Values from experiment

## VCo2Sn (Fm-3m, Z = 4, diffraction)
Experimental results
unit cell volume: 213.8 Å³

## BeNi (cP2, Pm-3m, Z = 1)
Experimental results
unit cell volume: 18.19 Å³

## CrI2 (orthorhombic layered, Cmc21, 12 atoms per cell, single crystal, 300 K, single-crystal X-ray diffraction)
Experimental results
unit cell volume: 402.5 Å³

## PH3O4 (P212121, 64 atoms per cell, 295 K, diffraction)
Experimental results
unit cell volume: 531.2 Å³

## Mg2Si (fluorite, Fm-3m, Z = 4)
Experimental results
unit cell volume: 258.5 Å³

## CeAuMg (P-62m, 9 atoms per cell)
Experimental results
unit cell volume: 218.8 Å³

## Tl(TlCl4) (tetragonal, I41/a, Z = 4)
Experimental results
unit cell volume: 753.1 Å³

## Eu3Pd2 (R-3, hexagonal axes, 45 atoms per cell, diffraction)
Experimental results
unit cell volume: 1275 Å³

## UCrO4 (Pbcn, Z = 4, diffraction)
Experimental results
unit cell volume: 290.1 Å³

## Pb7Cl2F12 (P-6, 21 atoms per cell, diffraction)
Experimental results
unit cell volume: 364.5 Å³

## C7H5Br2O2Re (P21/m, 34 atoms per cell, 296 K, diffraction)
Experimental results
unit cell volume: 486.3 Å³

## MgGeO3 (ilmenite, R-3, hexagonal axes, Z = 6, high-pressure form)
Experimental results
unit cell volume: 290.3 Å³

## La(OH)3 (hexagonal, P63/m, Z = 2)
Experimental results
unit cell volume: 142.4 Å³

## (NH4)2ReF6 (trigonal, P-3m1, 17 atoms per cell, single crystal, single-crystal XRD)
Experimental results
unit cell volume: 146.6 Å³

## FeCr2S4 (cubic spinel, Fd-3m, Z = 8, 15 K, neutron powder diffraction)
Experimental results
unit cell volume: 994.1 Å³

## NaBr (Fm-3m, 8 atoms per cell, 298 K)
Experimental results
unit cell volume: 212.8 Å³